Calculated properties

Mn2PdO6 (P-31m) / r²SCAN+U+rVV10 / maximum phonon wavenumber: 666 cm^-1 / highest zone-center longitudinal optical phonon frequency: 666 cm^-1 / phonon band centre: 434 cm^-1 / ΘD from the first moment of the phonon DOS: 832 K / largest frequency gap in the phonon band structure: 44 cm^-1 / E_ZPE: 80.6 meV/atom
sodium iron phosphate (Pnma) / r²SCAN+U / maximum phonon wavenumber: 1142 cm^-1 / highest zone-center longitudinal optical phonon frequency: 1142 cm^-1 / phonon band centre: 431 cm^-1 / ΘD from the first moment of the phonon DOS: 827 K / largest frequency gap in the phonon band structure: 303 cm^-1 / E_ZPE: 80.2 meV/atom
LiErSe2 (R-3m) / r²SCAN / maximum phonon wavenumber: 320 cm^-1 / highest zone-center longitudinal optical phonon frequency: 319 cm^-1 / phonon band centre: 140 cm^-1 / ΘD from the first moment of the phonon DOS: 269 K / largest frequency gap in the phonon band structure: 0 cm^-1 / E_ZPE: 26.1 meV/atom
alpha-triniobium octabromide / r²SCAN+rVV10 / maximum phonon wavenumber: 308 cm^-1 / phonon band centre: 156 cm^-1 / ΘD from the first moment of the phonon DOS: 300 K / E_ZPE: 29.0 meV/atom / constant-volume specific heat capacity at 298 K: 0.283 J/(g K)
HgCd2S3 (Cmc21) / r²SCAN+rVV10 / maximum phonon wavenumber: 301 cm^-1 / highest zone-center longitudinal optical phonon frequency: 301 cm^-1 / phonon band centre: 166 cm^-1 / ΘD from the first moment of the phonon DOS: 318 K / largest frequency gap in the phonon band structure: 78 cm^-1 / E_ZPE: 30.9 meV/atom
thallium metaphosphate (P21/c) / r²SCAN / maximum phonon wavenumber: 1296 cm^-1 / highest zone-center longitudinal optical phonon frequency: 1295 cm^-1 / phonon band centre: 429 cm^-1 / ΘD from the first moment of the phonon DOS: 823 K / largest frequency gap in the phonon band structure: 92 cm^-1 / E_ZPE: 79.8 meV/atom
γ-LiFeO2 (I41/amd) / r²SCAN+U / maximum phonon wavenumber: 646 cm^-1 / highest zone-center longitudinal optical phonon frequency: 645 cm^-1 / phonon band centre: 362 cm^-1 / ΘD from the first moment of the phonon DOS: 694 K / largest frequency gap in the phonon band structure: 0 cm^-1 / E_ZPE: 67.3 meV/atom [measured: LiFeO2 (alloy, Fm-3m): Debye temperature = 592 K (calorimetric, T³ term of low-temperature heat capacity)]
Ba(O2)5 (P4/mcc) / r²SCAN+rVV10 (remark: has imaginary modes; may be too low, without LO-TO splitting) / maximum phonon wavenumber: 1574 cm^-1
NiTi2(PO4)3 (R-3c) / r²SCAN+U (remark: has imaginary modes; may be too low, without LO-TO splitting) / maximum phonon wavenumber: 1080 cm^-1
Cs2NaAu3(CN)6 (P63/mmc) / r²SCAN / maximum phonon wavenumber: 2225 cm^-1 / phonon band centre: 433 cm^-1 / ΘD from the first moment of the phonon DOS: 831 K / largest frequency gap in the phonon band structure: 1718 cm^-1 / E_ZPE: 80.5 meV/atom / constant-volume specific heat capacity at 298 K: 0.341 J/(g K)
Zn2PtO4 (P4322) / r²SCAN / maximum phonon wavenumber: 659 cm^-1 / highest zone-center longitudinal optical phonon frequency: 656 cm^-1 / phonon band centre: 354 cm^-1 / ΘD from the first moment of the phonon DOS: 680 K / largest frequency gap in the phonon band structure: 19 cm^-1 / E_ZPE: 65.9 meV/atom
MgInAlTe4 (I-4) / r²SCAN+rVV10 / maximum phonon wavenumber: 341 cm^-1 / highest zone-center longitudinal optical phonon frequency: 341 cm^-1 / phonon band centre: 145 cm^-1 / ΘD from the first moment of the phonon DOS: 279 K / largest frequency gap in the phonon band structure: 64 cm^-1 / E_ZPE: 27.0 meV/atom
Ba3Zn2P4 (C2/m) / r²SCAN+rVV10 (remark: may be too low, without LO-TO splitting) / maximum phonon wavenumber: 420 cm^-1
Y3AlVS7 (P63) / r²SCAN / maximum phonon wavenumber: 496 cm^-1 / highest zone-center longitudinal optical phonon frequency: 495 cm^-1 / phonon band centre: 224 cm^-1 / ΘD from the first moment of the phonon DOS: 431 K / largest frequency gap in the phonon band structure: 69 cm^-1 / E_ZPE: 41.7 meV/atom
LaTaO4 (I41/a) / r²SCAN / maximum phonon wavenumber: 835 cm^-1
Ag2Ga2SeS3 (C2) / r²SCAN / maximum phonon wavenumber: 381 cm^-1 / highest zone-center longitudinal optical phonon frequency: 381 cm^-1 / phonon band centre: 179 cm^-1 / ΘD from the first moment of the phonon DOS: 344 K / largest frequency gap in the phonon band structure: 34 cm^-1 / E_ZPE: 33.4 meV/atom
CuNbO3 (P21/c) / r²SCAN / maximum phonon wavenumber: 806 cm^-1 / phonon band centre: 317 cm^-1 / ΘD from the first moment of the phonon DOS: 608 K / largest frequency gap in the phonon band structure: 0 cm^-1 / E_ZPE: 58.9 meV/atom / constant-volume specific heat capacity at 298 K: 0.488 J/(g K)
Heusler CeCu2In / r²SCAN / maximum phonon wavenumber: 161 cm^-1 / phonon band centre: 105 cm^-1 / ΘD from the first moment of the phonon DOS: 201 K / largest frequency gap in the phonon band structure: 19 cm^-1 / E_ZPE: 19.5 meV/atom / constant-volume specific heat capacity at 298 K: 0.255 J/(g K)
AgAsSe (P21) / r²SCAN (remark: has imaginary modes; may be too low, without LO-TO splitting) / maximum phonon wavenumber: 268 cm^-1
MnSc2S4 (C2/m) / r²SCAN / maximum phonon wavenumber: 397 cm^-1 / highest zone-center longitudinal optical phonon frequency: 396 cm^-1 / phonon band centre: 217 cm^-1 / ΘD from the first moment of the phonon DOS: 416 K / largest frequency gap in the phonon band structure: 0 cm^-1 / E_ZPE: 40.3 meV/atom
KZnCrF6 (P-31c) / r²SCAN+U / maximum phonon wavenumber: 588 cm^-1 / phonon band centre: 273 cm^-1 / ΘD from the first moment of the phonon DOS: 524 K / largest frequency gap in the phonon band structure: 54 cm^-1 / E_ZPE: 50.8 meV/atom / constant-volume specific heat capacity at 298 K: 0.700 J/(g K)
Ca2MgFe(CO3)4 (P-1) / r²SCAN+U / maximum phonon wavenumber: 1569 cm^-1 / highest zone-center longitudinal optical phonon frequency: 1569 cm^-1 / phonon band centre: 559 cm^-1 / ΘD from the first moment of the phonon DOS: 1072 K / largest frequency gap in the phonon band structure: 272 cm^-1 / E_ZPE: 103.9 meV/atom
C12H12Ag2N8Zn (P-421c) / r²SCAN+rVV10 / maximum phonon wavenumber: 3262 cm^-1 / highest zone-center longitudinal optical phonon frequency: 3262 cm^-1 / phonon band centre: 1036 cm^-1 / ΘD from the first moment of the phonon DOS: 1987 K / largest frequency gap in the phonon band structure: 1701 cm^-1 / E_ZPE: 192.6 meV/atom
Cu2HgSnTe3Se (Cm) / r²SCAN+rVV10 (remark: may be too low, without LO-TO splitting) / maximum phonon wavenumber: 212 cm^-1
Mg2Ga2Se5 (P-3m1) / r²SCAN+rVV10 / maximum phonon wavenumber: 338 cm^-1 / phonon band centre: 169 cm^-1 / ΘD from the first moment of the phonon DOS: 323 K / largest frequency gap in the phonon band structure: 15 cm^-1 / E_ZPE: 31.4 meV/atom / constant-volume specific heat capacity at 298 K: 0.361 J/(g K)
Zn3P2S8 (P-4n2) / r²SCAN / maximum phonon wavenumber: 629 cm^-1 / highest zone-center longitudinal optical phonon frequency: 629 cm^-1 / phonon band centre: 256 cm^-1 / ΘD from the first moment of the phonon DOS: 491 K / largest frequency gap in the phonon band structure: 51 cm^-1 / E_ZPE: 47.6 meV/atom
CaMnOS (Cmc21) / r²SCAN / maximum phonon wavenumber: 594 cm^-1 / highest zone-center longitudinal optical phonon frequency: 594 cm^-1 / phonon band centre: 249 cm^-1 / ΘD from the first moment of the phonon DOS: 477 K / largest frequency gap in the phonon band structure: 59 cm^-1 / E_ZPE: 46.2 meV/atom
SrZnAsO (P-3m1) / r²SCAN / maximum phonon wavenumber: 493 cm^-1 / highest zone-center longitudinal optical phonon frequency: 491 cm^-1 / phonon band centre: 202 cm^-1 / ΘD from the first moment of the phonon DOS: 388 K / largest frequency gap in the phonon band structure: 38 cm^-1 / E_ZPE: 37.6 meV/atom
La3YS6 (R-3) / r²SCAN+rVV10 / maximum phonon wavenumber: 339 cm^-1 / highest zone-center longitudinal optical phonon frequency: 338 cm^-1 / phonon band centre: 177 cm^-1 / ΘD from the first moment of the phonon DOS: 339 K / largest frequency gap in the phonon band structure: 0 cm^-1 / E_ZPE: 32.8 meV/atom
TaFe2 (P63/mmc) / r²SCAN / maximum phonon wavenumber: 393 cm^-1 / phonon band centre: 195 cm^-1 / ΘD from the first moment of the phonon DOS: 375 K / largest frequency gap in the phonon band structure: 0 cm^-1 / E_ZPE: 36.3 meV/atom / constant-volume specific heat capacity at 298 K: 0.235 J/(g K)
delafossite silver indium oxide / r²SCAN / maximum phonon wavenumber: 648 cm^-1 / highest zone-center longitudinal optical phonon frequency: 641 cm^-1 / phonon band centre: 288 cm^-1 / ΘD from the first moment of the phonon DOS: 552 K / largest frequency gap in the phonon band structure: 49 cm^-1 / E_ZPE: 53.5 meV/atom
Mn5SnO12 (C2/m) / r²SCAN+U+rVV10 / maximum phonon wavenumber: 676 cm^-1 / highest zone-center longitudinal optical phonon frequency: 672 cm^-1 / phonon band centre: 431 cm^-1 / ΘD from the first moment of the phonon DOS: 826 K / E_ZPE: 80.1 meV/atom